Simulation summary

DFT-PBEsol run on fcc elemental silver, +3% [110]/[001] shear strain (remark: doubtful) finished: strain energy = 1.192 meV per atom
DFT-PBEsol run on OsC2 (Pmmn) finished: average volume per atom = 10.8 A^3/atom
DFT-PBEsol run on wurtzite GeC (P63mc), -1% biaxial strain in the (0001) plane finished: out-of-plane strain ε⊥ for the (0001) orientation = 0.244 %
PBEsol with the coupling to phonons run on Mo3Tc (Fm-3m) finished: linear specific heat coefficient = 24.90 mJ/(mol K²)
r2SCAN, at 300 K with vibrations run on ThGeO4 (I41/amd) finished: V(300 K) from r2SCAN with phonon contributions = 14.46 A^3/atom [experiment: volume 14.24 Å³/atom (diffraction)]
DFT-PBE run on monoclinic AlBN2 (Cm), neutral B-on-Al antisite (4-fold site), calculated in a cell of 32 atoms finished: mean radial displacement of the defect's first coordination shell (positive outward) = -0.241 Å, largest displacement magnitude among host-lattice atoms = 0.301 Å
revPBE+D3(BJ) run on zinc-blende ZnS (F-43m), +0.8% biaxial strain in the (001) plane finished: average electron effective mass = 0.18 mₑ [experiment: unstrained ZnS (zincblende, F-43m): electron mass 0.3 m_e (298 K)]
Boltzmann equation in PET-MAD, on a structure that the potential relaxed and DFT didn't run on RbNaBr2 (R-3m), temperature: 200 finished: isotropic average of the lattice thermal conductivity κl at 200 K from MLP-based BTE calculations = 1.37 W/mK, phonon thermal conductivity in the direction of highest conductivity at 200 K from Boltzmann transport calculations with an ML potential = 1.88 W/mK, phonon thermal conductivity κph in the direction where it is lowest, from the Boltzmann equation with an ML potential at 200 K = 1.11 W/mK, lattice thermal conductivity anisotropy ratio κ_max/κ_min at 200 K (BTE, machine-learned potential) = 1.69, mean phonon thermal conductivity κph at 200 K for isotopically pure material (Boltzmann transport, machine-learned force field) = 1.37 W/mK, mean relative phonon linewidth at 200 K (BTE, machine-learning potential) = 4.9 %
DFT (r2SCAN) run on monoclinic BrCLa (C2/m) finished: formation energy per atom = -1.32 eV/atom
DFT (r2SCAN) run on tetragonal B2CrHMo2 (P4/mbm) finished: highest magnetic moment on any atom = 1.49 μB, spontaneous magnetization = 0.00 T, magnitude of the spin polarisation P at the Fermi energy = 0.0 %, E(lowest non-FM order) − E(FM) = -3 meV per magnetic atom
DFT-PBEsol run on orthorhombic Al2Mg (Immm) finished: Allen–Dynes logarithmic average frequency = 20.1 meV, London magnetic penetration depth of the defect-free crystal = 24 nm, clean-limit coherence length = 928 nm, superconducting gap anisotropy on the Fermi surface = 37 %, λ × mean-squared phonon energy = 276 meV²
HSE06@PBE run on Ge2Pb2SSe2Te, two-dimensional crystal finished: calculated VBM–CBM gap = 1.58 eV
r2SCAN+rVV10 run on tetragonal LiSnTe2Tl (P4/nmm) finished: density = 6.35 g cm⁻³, E_compound − E_competing phases = 62 meV per atom, crystal binding energy relative to isolated atoms = 3.00 eV/atom
r2SCAN+rVV10 run on orthorhombic BaLiPo3 (Cmcm) finished: lowest plasma energy Ep over electric-field directions = 0.05 eV, solar absorptance of a flat surface = 41 %, −ε′/ε″ (555 nm) = 1.50, reflectance at 555 nm = 68 %, T_vis (daylight, 10 nm thick film) = 85 %, reflectance difference between polarizations at 555 nm = 64 points
hybrid DFT (HSE06) run on Ba4SbCl5 (Immm) finished: calculated VBM–CBM gap = 1.88 eV
DFT (r2SCAN) run on rhombohedral AlB6TiW (R3m) finished: net spin moment = 0.00 μB/atom
HSE06@PBE run on Ca3PCl3 (Pm-3m) finished: calculated smallest valence-to-conduction band gap at the same k-point = 2.866 eV
hybrid DFT (HSE06) run on rhombohedral BaO3SbSe (R-3) finished: calculated VBM–CBM gap = 2.07 eV
DFT (r2SCAN) run on rhombohedral dichromium triselenide (R-3) finished: highest magnetic moment on any atom = 3.03 μB, spontaneous magnetization = 0.68 T, magnitude of the spin polarisation P at the Fermi energy = 100 %, E(lowest non-FM order) − E(FM) = 14.8 meV per magnetic atom [experiment: ordered moment 2.6 μB (for Cr, 6.5 K, quoted from the magnetic structure study of Adachi et al.)]
HSE06+D3 run on monoclinic CdHgO2 (C2/m) finished: calculated VBM–CBM gap = 2.06 eV
r2SCAN+D4 run on (CO2)(Cl2) (C2/m) finished: density = 1.87 g cm⁻³, E_compound − E_competing phases = 22 meV per atom
hybrid DFT (HSE06) run on trigonal Al3IMgTe4 (P3m1) finished: calculated VBM–CBM gap = 1.81 eV
DFT-PBE run on trigonal B4Lu3Pu2 (P-3m1) finished: highest magnetic moment on any atom = 4.84 μB, spontaneous magnetization = 0.00 T, magnitude of the spin polarisation P at the Fermi energy = 0.0 %, E(lowest non-FM order) − E(FM) = -158 meV per magnetic atom
DFT-PBEsol run on tetragonal Ni3Sb (I4/mmm) finished: intrinsic resistivity at 300 K = 13.9 micro-ohm cm